Calculated properties

Within r²SCAN, Ti4Mo2Au3C3 [C2/c] is found to have an energy above hull of 71 meV/atom, a cohesive energy of 5.81 eV/atom, a states at Fermi level of 0.46 per eV per atom, an unenhanced Sommerfeld coefficient of 13.1 mJ/(mol K²), a density of 10.14 g/cm³ and a formation energy with spin-orbit coupling of -0.562 eV/atom. Within r²SCAN, Ba3Sc2F12 [P4/mbm] is found to have a vibrational entropy (50 K) of 39 J/(mol K), a vibrational entropy (100 K) of 131 J/(mol K), a vibrational entropy (200 K) of 311 J/(mol K), a vibrational entropy (298 K) of 449 J/(mol K), a vibrational entropy (600 K) of 724 J/(mol K) and a vibrational entropy (1000 K) of 937 J/(mol K). Within PBEsol+DMFT, MgScTi [P4/nmm] is found to have an electronic heat capacity coefficient γ of 8.871 mJ/(mol K²). Within r2SCAN+rVV10, amorphous Si:H (5 at.% H, mass density 2.381 g cm⁻³) (remark: a learned potential made the glass) is found to have a vibrational entropy at 300 K of 2.39 k_B per atom and a zero-point energy of 66.6 meV/atom. Within r²SCAN, W6Mo2Cr [Fmmm] is found to have an energy above hull of 71 meV/atom, a cohesive energy of 6.88 eV/atom, a states at Fermi level of 0.46 per eV per atom, an unenhanced Sommerfeld coefficient of 9.72 mJ/(mol K²), a density of 16.13 g/cm³ and a formation energy with spin-orbit coupling of 0.074 eV/atom. PdPt4Zn2 [R-3m] was studied in r²SCAN, where its energy above hull equals 62 meV/atom, its cohesive energy equals 4.60 eV/atom, its states at Fermi level equals 0.58 per eV per atom, its unenhanced Sommerfeld coefficient equals 9.52 mJ/(mol K²), its density equals 16.41 g/cm³ and its formation energy with spin-orbit coupling equals -0.326 eV/atom. Hf2ZrTaN4 [P2/m] was studied in r²SCAN, where its energy above hull equals 128 meV/atom, its cohesive energy equals 7.37 eV/atom, its states at Fermi level equals 0.34 per eV per atom, its unenhanced Sommerfeld coefficient equals 6.48 mJ/(mol K²), its density equals 12.43 g/cm³ and its formation energy with spin-orbit coupling equals -1.671 eV/atom. Cu9Al2Ge [P4/mmm] was studied in r²SCAN, where its energy above hull equals 21 meV/atom, its cohesive energy equals 3.96 eV/atom, its states at Fermi level equals 0.27 per eV per atom, its unenhanced Sommerfeld coefficient equals 7.6 mJ/(mol K²) and its density equals 7.95 g/cm³. Within r²SCAN, Cu6Sn5 with 2 of 12 Cu atoms replaced by Ni and 5 of 10 Sn atoms by Ga is found to have a volume change on forming from the elements of -5.79 %, a heat of formation of -0.1104 eV/atom and an energy above competing phases of 0.0451 eV/atom. In3P2As [Imm2] was studied in PET-OMAD-S (machine-learned potential), where its lowest optical phonon at the zone centre (negative if imaginary) equals 58.28 cm⁻¹, its mean linear thermal expansion coefficient at 300 K equals 4.476 10⁻⁶/K, its mean Grüneisen parameter at 300 K equals 0.563, its heat capacity at constant pressure at 300 K equals 138.36 J/(mol K) and its entropy at 298.15 K equals 206.70 J/(mol K). Within r²SCAN, TaCuGa [I4/mmm] is found to have an energy above hull of 83 meV/atom, a cohesive energy of 5.07 eV/atom, a states at Fermi level of 0.37 per eV per atom, an unenhanced Sommerfeld coefficient of 2.58 mJ/(mol K²), a density of 11.9 g/cm³ and a formation energy with spin-orbit coupling of -0.171 eV/atom. Hf5In [P-62m] was studied in r²SCAN, where its energy above hull equals 35 meV/atom, its cohesive energy equals 5.79 eV/atom, its states at Fermi level equals 0.59 per eV per atom, its unenhanced Sommerfeld coefficient equals 8.28 mJ/(mol K²), its density equals 12.64 g/cm³ and its formation energy with spin-orbit coupling equals -0.089 eV/atom. Within r²SCAN, ZrTiCuIn [P4mm] is found to have an energy above hull of 96 meV/atom, a cohesive energy of 4.37 eV/atom, a states at Fermi level of 0.47 per eV per atom, an unenhanced Sommerfeld coefficient of 4.44 mJ/(mol K²) and a density of 7.24 g/cm³. NbW4Mo [C2/m] was studied in r²SCAN, where its energy above hull equals 7 meV/atom, its cohesive energy equals 7.38 eV/atom, its states at Fermi level equals 0.37 per eV per atom, its unenhanced Sommerfeld coefficient equals 5.22 mJ/(mol K²), its density equals 15.84 g/cm³ and its formation energy with spin-orbit coupling equals -0.044 eV/atom. ErAgTe2 [P-421m] was studied in r2SCAN+rVV10, where its vibrational entropy (50 K) equals 39.6 J/(mol K), its vibrational entropy (100 K) equals 89.6 J/(mol K), its vibrational entropy (200 K) equals 152.4 J/(mol K), its vibrational entropy (298 K) equals 191.2 J/(mol K), its vibrational entropy (600 K) equals 260.4 J/(mol K) and its vibrational entropy (1000 K) equals 311.2 J/(mol K). BaCu2Ga3 [P6/mmm] was studied in r²SCAN, where its energy above hull equals 96 meV/atom, its cohesive energy equals 3.33 eV/atom, its states at Fermi level equals 0.32 per eV per atom, its unenhanced Sommerfeld coefficient equals 4.56 mJ/(mol K²) and its density equals 6.97 g/cm³. Within r2SCAN, harmonic, at constant volume, BaZn2Sb2 [Pnma] is found to have a harmonic heat capacity at 298 K by r2SCAN of 121.5 J/(mol K). NbSn2Bi [C2] was studied in a learned potential, harmonic, at constant volume, without any electrons' part, on a structure that the potential relaxed and DFT didn't, where its harmonic heat capacity at 298 K by a learned potential equals 96.4 J/(mol K). ScZrRu2 [P4/mmm] was studied in r²SCAN, where its energy above hull equals 0.0 meV/atom, its cohesive energy equals 6.28 eV/atom, its states at Fermi level equals 0.35 per eV per atom, its unenhanced Sommerfeld coefficient equals 3.32 mJ/(mol K²) and its density equals 8.36 g/cm³. Ti4SnP2S [P-6m2] was studied in r²SCAN, where its energy above hull equals 54 meV/atom, its cohesive energy equals 5.12 eV/atom, its states at Fermi level equals 0.65 per eV per atom, its unenhanced Sommerfeld coefficient equals 12.32 mJ/(mol K²), its density equals 5.01 g/cm³ and its formation energy with spin-orbit coupling equals -1.155 eV/atom. ZrPdGe [Pnma] was studied in r²SCAN, where its isochoric heat capacity (50 K) equals 19.5 J/(mol K), its isochoric heat capacity (100 K) equals 47.7 J/(mol K), its isochoric heat capacity (200 K) equals 66.0 J/(mol K), its isochoric heat capacity (298 K) equals 70.5 J/(mol K), its isochoric heat capacity (600 K) equals 73.8 J/(mol K) and its isochoric heat capacity (1000 K) equals 74.4 J/(mol K). Experiment gives LaPd2Ge2 (I4/mmm) a Sommerfeld coefficient of 8.25 mJ/(mol K²) (below 5 K, by relaxation calorimetry, on a polycrystal). Within r²SCAN, LaPd2Ge2 [P4/nmm] is found to have an energy above hull of 0.0 meV/atom, a cohesive energy of 4.86 eV/atom, a states at Fermi level of 0.54 per eV per atom, an unenhanced Sommerfeld coefficient of 6.40 mJ/(mol K²) and a density of 8.47 g/cm³. Within r²SCAN, CrSbSe2 [R-3m] is found to have an energy above hull of 91 meV/atom, a cohesive energy of 3.27 eV/atom, a states at Fermi level of 0.17 per eV per atom, an unenhanced Sommerfeld coefficient of 1.56 mJ/(mol K²), a density of 5.76 g/cm³ and a formation energy with spin-orbit coupling of -0.497 eV/atom. Within r²SCAN, Au3Cd [I4/mmm] is found to have an energy above hull of 0.0 meV/atom, a cohesive energy of 2.99 eV/atom, a states at Fermi level of 0.24 per eV per atom, an unenhanced Sommerfeld coefficient of 2.24 mJ/(mol K²), a density of 16.19 g/cm³ and a formation energy with spin-orbit coupling of -0.154 eV/atom. SrOs2P2 [I4/mmm] was studied in r²SCAN, where its energy above hull equals 0.0 meV/atom, its cohesive energy equals 5.72 eV/atom, its states at Fermi level equals 0.35 per eV per atom, its unenhanced Sommerfeld coefficient equals 4.10 mJ/(mol K²), its density equals 9.41 g/cm³ and its formation energy with spin-orbit coupling equals -0.730 eV/atom. Within r2SCAN, harmonic, at constant volume, Ti4GaN2 [P63/mmc] is found to have a harmonic heat capacity at 298 K by r2SCAN of 139.3 J/(mol K). Within ab initio molecular dynamics (r2SCAN+rVV10, at a learned potential's melting point), SrRhSb [P21/c] is found to have a heat of fusion by ab initio dynamics of 69.9 kJ/mol, a change of volume on melting of 5.5 %, a volume of the crystal at the calculated melting point, by ab initio dynamics of 27.26 Å³ per atom, a density of the melt at the calculated melting point, by ab initio dynamics of 6.01 g/cm³, a mean diffusion coefficient of the melt's atoms at the calculated melting point, by ab initio dynamics of 0.9 10⁻⁵ cm²/s and a density of states at the Fermi level of the melt at the calculated melting point, by ab initio dynamics of 0.62 per eV and atom. Within PBEsol+DMFT, the (111) surface of Ni6In2N [Fm-3m] (4.3 Å film) is found to have an electronic heat capacity coefficient γ of 79.983 mJ/(mol K²). Within r²SCAN, Co2HfAl [Fm-3m] is found to have a vibrational entropy (50 K) of 5.6 J/(mol K), a vibrational entropy (100 K) of 27.2 J/(mol K), a vibrational entropy (200 K) of 74.0 J/(mol K), a vibrational entropy (298 K) of 108.4 J/(mol K), a vibrational entropy (600 K) of 174.8 J/(mol K) and a vibrational entropy (1000 K) of 224.8 J/(mol K). Within PBEsol+DMFT, TaW2Co12 [I4/m] is found to have an electronic heat capacity coefficient γ of 118.32 mJ/(mol K²). Measurements on Cu3Al (phase not stated) find a heat capacity of 96.4 J/(mol K) (298 K). Within GGA-PBEsol, Cu3Al [I4/mmm] is found to have a lowest optical phonon at the zone centre (negative if imaginary) of 154.3 cm⁻¹, a mean linear thermal expansion coefficient at 300 K of 14.40 10⁻⁶/K, a mean Grüneisen parameter at 300 K of 2.014, a heat capacity at constant pressure at 300 K of 95.76 J/(mol K) and an entropy at 298.15 K of 120.68 J/(mol K). Ba8Y3Pt4O18 [Pm-3m] was studied in r²SCAN, where its energy above hull equals 1 meV/atom, its cohesive energy equals 5.64 eV/atom, its states at Fermi level equals 0.41 per eV per atom, its unenhanced Sommerfeld coefficient equals 32.0 mJ/(mol K²), its density equals 6.84 g/cm³ and its formation energy with spin-orbit coupling equals -2.543 eV/atom.